crystal; symmetry; method; remark; energy of formation [eV per atom]; measured
YMg2Al2; I4/mmm; r2SCAN; -; -0.22; -
MgIn3Sc4Ni2; Amm2; MACE-MPA-0 (machine-learned potential); -; -0.34; -
Zr₄BeSiB₆; Pmm2; r2SCAN; -; -0.89; -
Ac2CuO4; I4/mmm; r2SCAN+U; -; -2.87; -
SrSb2; C2/m; r2SCAN+rVV10; -; -0.71; -
C₁₀H₈ClP₃; P-1; r2SCAN+rVV10; doubtful: it includes the strain energy of another functional's geometry; 0.07; -
B2 ScAg; Pm-3m; r2SCAN+D3; -; -0.27; formation enthalpy -52.5 kJ/mol
Y2GeO4(CO3); P-1; r2SCAN; -; -2.77; -
YRh₄Bi; F-43m; r2SCAN; -; -0.39; -
K4OCl2; I4/mmm; SevenNet-l3i5 (machine-learned potential); -; -1.60; -
Mg₃Rh₄Sn; P4/mmm; r2SCAN; -; -0.62; -
FeScTaO₅; Cc; r2SCAN+U; -; -2.99; -
Cs₂CaThTe₄; P2/m; r2SCAN+rVV10; -; -1.59; -
ZrNbAl₂; P4/mmm; r2SCAN; -; -0.40; -
Mg₂PtAl; P6₃/mmc; r2SCAN; -; -0.76; -
V₂Mn₂C₃; C2/m; PBEsol; -; -0.31; -